DFT results

cubic ZnS (space group F-43m, no. 216) (temperature: 300, grain: 20, mass of: S, mass: 65.4) was studied in Boltzmann equation in PET-MAD, on a structure that the potential relaxed and DFT didn't, with S's mass set to 65.4, where its mean LTC at 300 K and 20 nm grain size from BTE calculations with a machine-learned force field after changing the mass of one element equals 5.43 W m⁻¹ K⁻¹.
Within r²SCAN+rVV10, amorphous Ge5Te89Se6 (remark: a learned potential made the glass) is found to have a harmonic heat capacity at 500 K of 0.203 kJ/(kg K) and a harmonic heat capacity at 600 K of 0.203 kJ/(kg K).
the PbTiO3(100) [P4mm]/InSe(0001) [R3m] heterointerface was studied in r²SCAN+rVV10 with HSE06 band edges, where its valence band offset Ev(film) − Ev(substrate) equals -0.270 eV and its conduction band offset Ec(film) − Ec(substrate) equals 1.46 eV.
β-TiFeH (space group Pmma) was studied in DFT-r2SCAN, where its unscreened plasma energy of the conduction electrons equals 3.91 eV, its lowest unscreened intraband plasma energy over electric-field directions equals 3.64 eV, its lowest plasmon energy ħω_pl equals 12.66 eV, its solar absorptivity of the opaque material equals 47 %, its VLT (10 nm film) equals 26 % and its spectral width of the hyperbolic regime equals 0.00 eV.
KRb3Cl4F4 (space group Amm2) was studied in r²SCAN+rVV10, where its effective mass of electrons equals 1.70 m_e.
Within r²SCAN+D3(BJ), a 2D sheet of monoclinic AuI (space group C2/m, no. 12) (4 layers thick) is found to have a calculated minimum direct band gap of 1.562 eV.
Within r²SCAN+U and HSE06, MnInTeO6 (space group Pc) (remark: signs depend on the cell's orientation) is found to have a piezoelectric constant e11 of -0.10 C m⁻², a piezoelectric constant e12 of 0.04 C m⁻², a piezoelectric constant e13 of -0.17 C m⁻², a piezoelectric constant e15 of -0.15 C m⁻², a piezoelectric constant e24 of -0.10 C m⁻² and a piezoelectric constant e26 of -0.32 C m⁻².
rhombohedral InCdSbSe (space group R3m, no. 160) was studied in r²SCAN+rVV10, where its modulus of rigidity equals 18.7 GPa, its elastic modulus equals 49.7 GPa, its Poisson's coefficient ν equals 0.33, its density equals 5.61 g/cm3, its bulk modulus −V(∂P/∂V) equals 48.1 GPa and its elastic anisotropy index Aᵁ equals 0.91.
Within PET-OMat-S (machine-learned potential), orthorhombic WRuO5 (space group Amm2, no. 38) ((100)-plane biaxial strain: +1.5%) is found to have an elastic strain energy of 8.248 meV per atom and an avg. in-plane stress (+ = tension) of 6.206 GPa.
Within r²SCAN+rVV10, amorphous Nb0.67Ti0.33O2.335 (remark: a learned potential made the glass) is found to have a density of 4.258 g/cm3, a Young's modulus E of 80.097 GPa, a mean coordination of the cations of 5.553, an avg. bond length of 1.946 Å and an energy of formation from the elements of -2.972 eV/atom.
orthorhombic CdRb2O2 (space group Pbcn, no. 60) was studied in DFT-r2SCAN, where its stiffness coefficient c44 equals 20.6 GPa, its stiffness coefficient c55 equals 7.1 GPa and its stiffness coefficient c66 equals 16.3 GPa.
Within DFT-r2SCAN, the (0001) surface of ZrTe (space group P-6m2) is found to have a vacuum work function of 4.62 eV.
Within r²SCAN+rVV10, C8H12Br2O (space group P-1) is found to have an avg. Bader charge (C) of 0.12 e, an avg. Bader charge (H) of 0.04 e, an avg. Bader charge (O) of -1.07 e and an avg. Bader charge (Br) of -0.19 e.
The (100) face of orthorhombic OsTmB4 (space group Pbam, no. 55) (top layer B, then B) was studied in DFT-r2SCAN, where its direction-averaged surface stress (tensile positive) equals 0.1 N/m.
cubic FeBa2H6 (space group Fm-3m, no. 225) was studied in DFT-r2SCAN, where its lowest optical-branch frequency at the BZ center (negative for an imaginary mode) equals 104.3 cm-1.
Within r²SCAN with HSE06 band edges, interstitial Zr in Zr3O3N2 (space group Cm) (remark: further charges may be stable) is found to have a no-phonon line energy for hole trapping by the defect in charge state +3 of 2.32 eV, a relaxation energy E_rel (hole capture, initial charge +3) of 0.68 eV, a mean phonon energy ħω for hole capture at q = +3 of 64 meV, a lower bound on the Huang–Rhys factor S for hole capture in charge state +3 of 10.6 and an emission peak energy for radiative hole capture in charge state +3 of 1.64 eV.
Within DFT-HSE06, CsCuPuSe3 (space group Cmcm) is found to have a calculated direct gap Eg^dir of 1.17 eV.
Within DFT-r2SCAN, L12 Ir3Ti (space group Pm-3m, no. 221) (at 300 kelvin) is found to have a cubic anharmonic force as a percentage of the harmonic force at classical thermal displacements of 13, a four-phonon scattering as a percentage of all scattering of heat-carrying phonons of 6 and a percentage contribution of tunneling to thermal conductivity of 1.
monoclinic Co3Cu5Sr6Ba2O24 (space group P2, no. 3) was studied in r²SCAN+U, where its cell volume per atom equals 11.5 Å^3/atom.
Within r²SCAN+rVV10, Cs2KEuCl6 (space group Fm-3m) is found to have a magnetization M of 0.60 μB/atom.
CrB-type NiB was studied in r²SCAN-L, where its a equals 2.960 Å, its unit-cell edge length b equals 7.330 Å and its lattice constant c equals 2.967 Å. Experimentally, NiB (Cmcm) has a = 2.925, b = 7.396, c = 2.966 Å (diffraction, on the paper's own axes).
BaFe2(PO4)2 (space group P1) was studied in r²SCAN+U, where its incompressibility equals 75 GPa.
orthorhombic WGd2O6 (space group P212121, no. 19) was studied in DFT-r2SCAN, where its percent a-axis strain at 1% volumetric strain equals 0.28, its relative change in lattice constant b (%) for a volume expansion of 1% equals 0.34 and its percent expansion of the c axis for 1% volume expansion equals 0.38.
MgCdZn2Te4 (space group I-4m2) was studied in DFT-PBEsol, where its cell volume per atom equals 24.7 Å^3/atom.
Within an independent-particle absorption spectrum (r²SCAN, shifted to HSE06's gap), monoclinic NpCuS2 (space group P21/c, no. 14) is found to have a calculated energy of the absorption threshold above the fundamental gap of 0.30 eV, a refractive-index anisotropy at 589 nm of 0.244 and a refractive index at 589 nm of 3.56.
triclinic VO(SeO3)·H2O (space group P-1, no. 2) was studied in r²SCAN+U+rVV10 and HSE06, where its εs equals 10.4.
monoclinic MoPu3Na4N8 (space group Cm, no. 8) was studied in DFT-HSE06, where its calculated E_gap equals 0.32 eV.
Within DFT-r2SCAN, a disordered solid solution of BP0.238As0.762O4 (space group I-4, no. 82) is found to have a cell volume per atom of 11.2 Å^3/atom.
The (10-14) face of rhombohedral CoAlB2O6 (space group R-3, no. 148) (spin-restricted) was studied in DFT-r2SCAN, where its surface ionization potential (IP) equals 7.12 eV.
Within DFT-HSE06, Mn4FeO8 (space group C2/m) is found to have a calculated E_gap of 1.46 eV.
Within r²SCAN+U, triclinic CuAgSr2F8 (space group P-1, no. 2) is found to have a magnetization M of 0.00 μB/atom.
tetragonal Cr2MnF8 (space group I-42m, no. 121) was studied in DFT-HSE06, where its calculated direct gap Eg^dir equals 4.54 eV.